Computed values

When Pt2NbSSe5 in P3m1 (at 1 gigapascals) is calculated with MS1, the density of electronic states g(E) within roughly 0.2 eV on either side of the Fermi level is 0.274 states/eV per atom. When Al2N in P3 is calculated with r²SCAN, the volume per atom is 12.6 A^3/atom. When Ti2B2C in Cmcm is calculated with r²SCAN, the density is 4.89 g/cc, the energy above the lowest-energy combination of other phases is 190 meV/atom, the energy of cohesion is 6.74 eV atom⁻¹ and the total density of states (TDOS) at E_F is 0.19 per eV per atom. When C4H4MnN8O2 in P21/c is calculated with r2SCAN+rVV10, the AFM–PM transition temperature T_N is 170 K, the molecular-field ordering temperature is 241 K, the Curie–Weiss θ is -260 K, the magnon bandwidth W is 25 meV, the maximum spin wave speed c_max is 19 km/s and the minimum magnon velocity v_min is 6.7 km/s. When Sr4SnN4 in P21/c is calculated with DD-r2SCANH with spin-orbit coupling, the calculated electronic band gap is 2.08 eV. When Ga3Be7Pt8Co2 in Pmmm (NM calculation) is calculated with r²SCAN, the modulus of rigidity (G) is 77.7 GPa and the Young's modulus is 208 GPa. When rock-salt lithium fluoride is calculated with r²SCAN, the bulk modulus K is 78 GPa. In experiments on it, the bulk modulus is 65 GPa (isothermal, static compression). We ran HSE06+D3 on Bi3SbSe2Te4 in Cm and found that its unit-cell parameter a is 7.397 Å, its b lattice parameter is 4.267 Å, its c is 20.43 Å, its density is 7.351 g/cc, its nearest-neighbor distance averaged over all atoms is 2.985 Å and its average distance from Bi to its 6 nearest neighbors is 3.072 Å. We ran r2SCAN+rVV10 on GaNaCl3 in P21/c and found that its energy offset between the first and second valence bands is 0.03 eV. When SnCuYTe3 in Cmcm is calculated with r2SCAN+rVV10, the calculated smallest direct band-gap energy E_g,dir is 1.05 eV and the calculated band-gap energy (incl. SOC) is 0.42 eV. When TaAgCa2O6 in P21/m is calculated with r²SCAN, the modulus of hydrostatic compression is 103 GPa. We ran HSE06 on ScAgCsCl6 in C2 and found that its calculated smallest direct band-gap energy E_g,dir is 1.87 eV. When Al2PdRu in Fm-3m is calculated with r²SCAN, the formation energy from the elements is -0.85 eV atom⁻¹. We ran PBEsol+D4 on MgCdAl4O8 in F-43m and found that its Debye temperature from elastic constants is 659.9 K. We ran r²SCAN on a neutral B-site vacancy (V(B)) in CrUB4 in Pbam (B-rich environment, lattice site 4h, frac. coords 0.11 0.55 0.5) and found that its formation energy of the unrelaxed defect is 2.88 eV and its ΔM_net is 0.1 Bohr magnetons. We ran HSE06 on columbite-type stannic oxide and found that its calculated smallest direct band-gap energy E_g,dir is 3.13 eV. As measured, SnO2 (Pbcn) has a band gap of 3.74 eV (film, optical transmission). When ThCeNa2Te4 in P2/m is calculated with r2SCAN+rVV10, the V_zz at the Th nucleus is -2.27 ×10²¹ V/m², the η_Q(Th) is 0.35, the Th NQCC (absolute value) is 171 MHz and the position of the highest-frequency peak in the thorium NQR spectrum is 50.0 MHz. We ran r²SCAN on Au4SrSi2 in Cmmm (remark: metallic, and in good metals electrons carry most of the heat) and found that its B/G is 3.09, its longitudinal sound velocity v_L is 3.47 km/s, its transverse sound velocity is 1.65 km/s, its Debye velocity is 1.86 km/s, its θ_Debye is 206 K and its minimal lattice thermal conductivity (k_min) is 0.52 W/m-K. We ran r²SCAN on Rh9Co2Fe in P4/mmm and found that its volume per atom is 13.4 A^3/atom. When AuPt3Hf2 in P4mm is calculated with r²SCAN, the elastic constant C11 is 259 GPa, the elastic constant C12 is 185 GPa, the elastic constant C13 is 146 GPa, the elastic constant C33 is 333 GPa, the elastic constant C44 is 76.9 GPa and the elastic constant C66 is 128 GPa. When Mn6N in C2/m is calculated with r²SCAN, the bulk modulus K is 86 GPa. When Ga5Sb3S3 in Pmm2 is calculated with r2SCAN+rVV10, the density is 4.63 g/cc, the energy above the lowest-energy combination of other phases is 93 meV/atom and the energy of cohesion is 3.38 eV atom⁻¹. We ran r²SCAN on the (110) facet of GaZnFe2 in P4/mmm and found that its surface energy σ is 1.73 J/m2. When Sn2Au3Rb2 in P21/c is calculated with r²SCAN, the per-atom electron population of the occupied Sn(5p) states is 3.1 and the DOS-weighted average of E − E_F over occupied Sn 5p states is -2.63 eV. We ran Eliashberg theory (on r2SCAN's linear response, with PBEsol's spin-orbit correction) on Ir2Hf2La in I4/mmm and found that its Sommerfeld coefficient γ (r2SCAN, SOC-corrected where applicable) is 16.63 mJ/(mol K²), its anisotropic Eliashberg T_c (r2SCAN, with any spin-orbit correction) is 1.2 K, its r2SCAN electron-phonon coupling constant λ including any spin-orbit correction is 0.55, its superconducting critical temperature T_c (isotropic Migdal–Eliashberg, r2SCAN, with any spin–orbit coupling correction) is 1.1 K, its clean-limit London penetration depth (r2SCAN, with any spin-orbit correction) is 73 nm and its r2SCAN superconducting coherence length in the clean limit, including any spin-orbit correction is 276 nm. When AuAgTi2 in Pmma is calculated with r²SCAN, the hyperbolic spectral bandwidth Δ(ħω) is 0.00 eV and the mean imaginary dielectric constant ε₂ due to interband transitions at wavelengths of 800 to 2500 nm is 28. We ran GGA-PBEsol on ZrHfSi2O8 in I-4 (+2.4% (001) biaxial strain) and found that its lowest zone-centre optic mode frequency (negative when imaginary) is 165.1 cm-1, its mean phonon thermal conductivity κ_ph at a temperature of 300 K is 10.33 W/m-K, its κ_L (⊥ c, 300 K) is 10.80 W/m-K, its κ_L,c(300 K) is 9.385 W/m-K and its orientation-averaged phonon thermal conductivity at 300 K for isotopically pure material is 10.41 W/m-K. When electrons in BeSnSb2 in I-42d is calculated with r2SCAN with spin–orbit coupling (remark: The undoped crystal's own electrons and holes change the coefficient by 10 μV/K or more up to 10¹⁹ per cm³ at 300 K, up to 10¹⁹ at 600 K and up to 10²⁰ at 900 K, and the second set's often at heavier doping and lower temperature too. Those values, of which some even have their sign reversed, hang on the gap, and on giving electrons and holes the same relaxation time. r2SCAN usually makes a gap too narrow. HSE06 gives these bands a gap of 0.37 eV), the peak thermoelectric power factor per relaxation time at 300 K is 6.5 ×10¹⁰ W/(m K² s), the peak thermoelectric power factor per relaxation time at 600 K is 26 ×10¹⁰ W/(m K² s) and the peak thermoelectric power factor per relaxation time at 900 K is 54 ×10¹⁰ W/(m K² s). When Li3MnP2O8 in C2/c is calculated with r2SCAN+U, the electron effective mass for density of states calculations is 23 m₀, the conduction-band effective DOS at 300 K is 2.8e+21 cm⁻³, the E(next same-spin CB) − E(lowest CB) is 0.00 eV, the separation between the spin-up and spin-down conduction band minima is 1.79 eV, the effective mass (holes) is 3.6 m₀ and the m*_DOS,h is 3.1 m₀. When LiRb2GeBr5 in Cmc21 is calculated with r2SCAN+rVV10, the minimum Li–Br interatomic distance is 2.44 Å, the minimum Ge–Br interatomic distance is 2.60 Å and the minimum Rb–Br interatomic distance is 3.30 Å. When Cr substituting for Ga (Cr(Ga)) in orthorhombic perovskite GaYO3 is calculated with r2SCAN with HSE06 band edges (remark: Its formation energy is below zero at every Fermi level, so either the crystal takes up this defect in bulk, or a competing phase that would limit it isn't listed), the ZPL energy for electron capture by the +1 charge state is 3.75 eV, the Franck-Condon shift d_FC for capture of an electron by a center of charge +1 is 0.86 eV, the mean energy of the phonons coupled to electron capture by a center of charge +1 is 79 meV, the lower bound to the Huang-Rhys S factor for electron capture at a centre in charge state +1 is 10.9, the classical barrier for nonradiative electron capture in the +1 charge state is 2.45 eV and the emission peak energy for radiative electron capture in charge state +1 is 2.90 eV. When Y3Ga5SnO14 in P321 is calculated with r²SCAN, the B/G is 4.19, the longitudinal sound velocity v_L is 5.88 km/s, the transverse sound velocity is 2.50 km/s, the Debye velocity is 2.83 km/s, the θ_Debye is 365 K and the minimal lattice thermal conductivity (k_min) is 1.1 W/m-K.